BiSbTe3 (space group P2/m), sheet, 1 layer by r²SCAN+D4 (remark: doubtful: it includes the strain energy of another functional's geometry) -> formation energy from the elements -0.15 eV atom⁻¹
KLi2Sb (space group Fm-3m, No. 225) by PET-OMAD-S (machine-learned potential) -> Hill shear modulus 14.89 GPa, Young's modulus (Voigt–Reuss–Hill average) 37.45 GPa, second-order elastic constant C11 55.13 GPa, second-order elastic constant C12 11.08 GPa, second-order elastic constant C44 11.40 GPa, ν (Hill average) 0.258
orthorhombic CaCl2 (space group Pnnm) by PBEsol -> me* 0.89 m_e
lithium thiogallate (space group P-4m2, No. 115) by vdW-DF3-opt2 -> net magnetization 0.00 μB/atom
ordered In0.5Ga0.5S (space group R3m, No. 160), two-dimensional (2D) nanosheet, 4 layers by PBE+D3(BJ) (remark: doubtful) -> surface IP 6.24 eV
hcp magnesium, +3% biaxial strain in the (0001) plane by r²SCAN -> electronic density of states near the Fermi level (within about 0.2 eV) 0.391 states/eV per atom, Fermi velocity averaged over the Fermi surface 9.416 10⁵ m/s, orientationally averaged unscreened plasma frequency 7.298 eV, Drude ħω_p (ab-plane component) 7.334 eV, intraband plasma energy for polarisation parallel to the c axis 7.226 eV, ρ0λ averaged over transport directions 10.91 10⁻¹⁶ Ω m²
SrPd9Sb2P3 (space group P6_3/mmc, No. 194) by r²SCAN -> wavenumber of the softest optical phonon 36 cm-1, highest zone-centre vibrational wavenumber excluding the longitudinal-optical (LO) shift 428 cm-1, Sr vibrational wavenumber (in phase with its own images) 43 cm-1
RuO(AsO4) (space group P4/n, No. 85) by r²SCAN -> net magnetization 0.00 μB/atom
vulcanite copper monotelluride, two-dimensional (2D) nanosheet, 4 layers by LDA -> cleavage energy 0.21 J m⁻²
AlTi4N3 (space group P-6m2, No. 187) by phonons alone in r²SCAN, at 300 K -> electron MFP at room temperature from r²SCAN 14.1 nm
LaTeS (space group Cmce, No. 64) by r²SCAN -> volume per atom 30.6 Å³ per atom
gold(I) sulfide (space group Pn-3m, No. 224), at 1 GPa by PET-MAD-S 1.6 (machine-learned potential) -> volume per atom 24.5 Å³ per atom [expt.: Au2S (Pn-3m) at ambient pressure: volume 21.09 Å³/atom (diffraction)]
CuIn2Se3Br (space group P1, No. 1) by r²SCAN+rVV10 -> crystal density 5.32 g/cc, formation energy ΔEcp relative to the most competing phases 71 meV atom⁻¹, E_coh per atom 3.31 eV atom⁻¹
TiPtSi (space group F-43m, No. 216) by GW (G0W0@PBEsol) -> theoretical smallest valence-to-conduction band gap at the same k-point 2.278 eV
face-centered cubic rubidium by AM05 -> theoretical electronic band gap 0.00 eV [expt.: Rb (phase not stated): band gap 0 eV (a metal, no gap)]
boron nitride (space group F-43m, No. 216), +2% biaxial strain in the (111) plane by LDA -> hole effective mass (harmonic mean over directions) 0.566 m_e, strain energy 14.10 meV atom⁻¹, average in-plane normal stress (+ tensile, − compressive) 20.35 GPa
cubic antiperovskite Sr3PbO by PET-OMAD-S (machine-learned potential) -> Hill shear modulus 36.41 GPa, Young's modulus (Voigt–Reuss–Hill average) 85.45 GPa, second-order elastic constant C11 85.96 GPa, second-order elastic constant C12 22.44 GPa, second-order elastic constant C44 39.88 GPa, ν (Hill average) 0.173
TaV2N3 (space group P-6m2, No. 187) by PET-MAD-S 1.6 (machine-learned potential) -> lowest zone-center optical phonon frequency (negative if imaginary) 173.3 cm-1
ordered RbNa0.5Li0.5Te (space group P-4m2, No. 115), gap: HSE06, wavelength: 589, thickness: 500 by r²SCAN+rVV10 with independent particles and HSE06's gap, at long wavelengths -> n(0) (IPA) 2.06, Δn(ω→0) in the IPA 0.012
Cu3SbS4 (space group P-43m), temperature: 300, bands: hse06, doping: 19 by Boltzmann transport with scattering in proportion to the density of states (r²SCAN's bands fitted to HSE06's, with spin-orbit coupling) -> Seebeck coefficient at room temperature and an electron concentration of 10¹⁹ cm⁻³ (scattering rate proportional to the DOS) -184 μV/K, Seebeck coefficient at room temperature and a hole concentration of 10¹⁹ cm⁻³ (scattering rate proportional to the DOS) 309 μV/K
tin antimonide (space group P-3m1, No. 164) by rVV10 -> crystal density 6.29 g/cc, electronic density of states at the Fermi level N(EF) 0.30 per eV per atom [expt.: SnSb (B1, Fm-3m): density 6.94 g/cm³]
RuCu (space group P-6m2, No. 187), on the lattice of RuIr by PBEsol -> ⟨dNN⟩ 2.666 Å, mean bond length between the Cu site and its 12 nearest neighbours 2.687 Å
lithium borohydride (space group P3m1, No. 156) by PBE -> crystal density 0.46 g/cc, formation energy ΔEcp relative to the most competing phases 46 meV atom⁻¹, E_coh per atom 3.11 eV atom⁻¹ [expt.: LiBH4 (phase not stated): density 0.66 g/cm³ (298 K, orthorhombic)]
La6AlInN2 (space group Fm-3m) by PET-OMAD-S (machine-learned potential) -> speed of sound (shear waves, polycrystal) 2.195 km s⁻¹, θD^el 245.6 K
NbMo2Ga (space group P4_2/mmc, No. 131) by r²SCAN, for the best-conducting or the mean polarisation -> lowest plasmon energy for the most conductive or the average polarisation 21.41 eV
Pd2PtGa6 (space group P-3m1) by r²SCAN -> volume per atom 17.3 Å³ per atom
NaInSe2 (space group R-3m, No. 166) by r²SCAN -> crystal density 5.10 g/cc, formation energy ΔEcp relative to the most competing phases -45 meV atom⁻¹, E_coh per atom 3.14 eV atom⁻¹
defect chalcopyrite zinc aluminum selenide by PBEsol -> Hill shear modulus 25.67 GPa, Young's modulus (Voigt–Reuss–Hill average) 64.15 GPa, second-order elastic constant C11 62.67 GPa, second-order elastic constant C12 30.15 GPa, second-order elastic constant C13 33.45 GPa
BeSO4 (space group I-4), +2.4% biaxial strain in the (001) plane, other dimensions held by GLLB-SC -> me* 0.66 m_e
ordered AlP0.5Sb0.5 (space group P-4m2, No. 115), +1% uniaxial strain along [100] by PBEsol -> bulk modulus B0 66 GPa
K2TeSe2 (space group Immm) by r²SCAN+rVV10 -> volume per atom 30.4 Å³ per atom
silver orthovanadate (space group R3c, No. 161), gap: HSE06, wavelength: 589, thickness: 500 by r²SCAN with independent particles and HSE06's gap, at 589 nm -> refractive index n at 589 nm (below the direct band gap) 2.47, double refraction at 589 nm (if that is longer than the direct-gap wavelength) 0.027